DFT results

We ran MACE-MPA-0 (machine-learned potential) on tetragonal TiNi4 (I4/m, No. 87) and found that its stiffness matrix element C44 is 103.7 GPa, its νH is 0.320, its longitudinal acoustic velocity (polycrystalline average) is 5.718 km s⁻¹, its transverse acoustic velocity vT in polycrystalline form is 2.941 km s⁻¹ and its elastic Debye temperature θD is 432.2 K.

When tetragonal Fe14ZnSi (P4/mmm, No. 123) is calculated with r²SCAN, the magnetic polarization J is 2.23 T and the spin polarisation at the Fermi level is -39 %.

When orthorhombic CeRu2CP (Cmcm, No. 63) is calculated with PET-OMat-S (machine-learned potential), the cell volume per atom is 15.1 Å3/atom.

We ran r²SCAN on rhombohedral Al2B3 (R-3m, No. 166) and found that its ρ_calc is 3.09 g/cm^3, its energy above the lowest-energy combination of other phases is 31 meV per atom, its E_coh is 5.17 eV/atom and its N(EF) is 0.13 per eV per atom.

In experiments on C7H11N3O3 (P-1), the volume is 9.16 Å³/atom (120 K, diffraction). We ran r2SCAN+rVV10 on triclinic C7H11N3O3 (P-1, No. 2) and found that its cell volume per atom is 8.6 Å3/atom.

When trigonal TlInSnBr6 (P312, No. 149) is calculated with r2SCAN+rVV10, the electron density-of-states effective mass is 1.2 m₀, the effective density of states in the conduction band at 300 K is 3.3e+19 cm⁻³, the energy separation between the two lowest conduction bands is 1.47 eV, the hole effective mass is 4.2 m₀, the hole density-of-states effective mass is 4.3 m₀ and the effective density of states in the valence band at 300 K is 2.2e+20 cm⁻³.

We ran r2SCAN+rVV10 on monoclinic Sr6IrPd (C2/m, No. 12) and found that its interband ε2 at 0.5 eV is 47, its interband ε2 at 0.75 eV is 34, its interband ε2 at 1 eV is 26, its interband ε2 at 1.25 eV is 19, its interband ε2 at 1.5 eV is 14 and its interband ε2 at 2 eV is 8.9.

We ran LC-ωPBE on rhombohedral COS (R3m, No. 160) and found that its calculated smallest valence-to-conduction band gap at the same k-point is 11.93 eV.

In the lab, AgCuO2 (R-3m) shows a volume of 12.39 Å³/atom (diffraction). We ran r2SCAN+U on AgCuO2 (C2/m) and found that its cell volume per atom is 11.9 Å3/atom.

When hexagonal Ba2(NO3)(OH)3 (P-62m, No. 189) is calculated with r²SCAN, the H–O nearest-neighbor distance is 0.97 Å, the N–O nearest-neighbor distance is 1.25 Å and the Ba–O nearest-neighbor distance is 2.79 Å.

We ran HSE06 on hexagonal Li3O2 (P63/mmc, No. 194) and found that its calculated minimum direct band gap is 2.58 eV.

When tetragonal VFeNiPt (I-4m2, No. 119) is calculated with r²SCAN, the reflectance (λ = 450 nm) is 61 %, the reflectance (λ = 550 nm) is 61 %, the reflectance (λ = 633 nm) is 61 % and the reflectance (λ = 650 nm) is 61 %.

We ran r²SCAN on tetragonal V2MnIr2CuAl2 (P-4m2, No. 115) and found that its log-log slope of magnetic moment versus volume is 1.73 and its bulk modulus is 191 GPa.

We ran r²SCAN on ScMg2SnC (P4/mmm) and found that its shear modulus is 58.0 GPa, its E is 142 GPa, its Poisson's ratio is 0.22, its ρ_calc is 4.19 g/cm^3, its bulk modulus is 84.6 GPa and its universal anisotropy index A^U is 0.04.

We ran r²SCAN on MgNi2IrB (P4/mmm) and found that its reflectance (λ = 450 nm) is 52 %, its reflectance (λ = 550 nm) is 57 %, its reflectance (λ = 633 nm) is 59 % and its reflectance (λ = 650 nm) is 61 %.

We ran r²SCAN on TaNb6Al (R-3m) and found that its ρ(300 K) is 39.8 μΩ·cm.

When Sn substituting for Zr (site 1 of 2) in Zr2NbMo3N6 (P312) (1 in 6) is calculated with PET-OMat-S (machine-learned potential), the substitutional energy is 5.59 eV.

When triclinic CrPSe3 (P-1, No. 2) is calculated with r2SCAN+rVV10, the m*e (∥ layers) is 0.98 m₀, the electron density-of-states effective mass is 1.3 m₀, the effective density of states in the conduction band at 300 K is 3.6e+19 cm⁻³, the E(next same-spin CB) − E(lowest CB) is 0.07 eV, the energy separation to the opposite-spin conduction band minimum is 0.41 eV and the hole effective mass is 2.1 m₀.

We ran r²SCAN on orthorhombic Ba2YInO5 (Cmc21, No. 36) and found that its root-mean-square displacement of Ba along one axis at 0 K is 0.037 Å, its root-mean-square displacement of Y along one axis at 0 K is 0.036 Å, its root-mean-square displacement of In along one axis at 0 K is 0.036 Å and its root-mean-square displacement of O along one axis at 0 K is 0.060 Å.

When orthorhombic BiVO4 (Cmcm, No. 63) is calculated with r²SCAN, the O 2p orbital occupancy per atom is 4.8 and the occupied O 2p band centre relative to the VBM is -3.04 eV.

We ran r²SCAN on monoclinic Er2Co3Si5 (C2/c, No. 15) and found that its single-crystal elastic constant C46 is -5.9 GPa.

We ran HSE06 on tetragonal YAg2Ga2 (I4/mmm, No. 139) (remark: without LO-TO splitting) and found that its maximum zone-center phonon frequency (no LO-TO splitting) is 189 1/cm.

When Ge9Sn (I-4) (+1.6% biaxial strain in the (001) plane, other dimensions held) is calculated with r²SCAN, the near-Fermi-level density of states (DOS, window half-width ≈ 0.2 eV) is 0.007 states/eV per atom, the elastic strain energy is 5.098 meV per atom and the average of the two in-plane principal stresses (tension taken as positive) is 2.325 GPa.

We ran r²SCAN on O3-KCrS2 and found that its heat of formation is -1.26 eV/atom.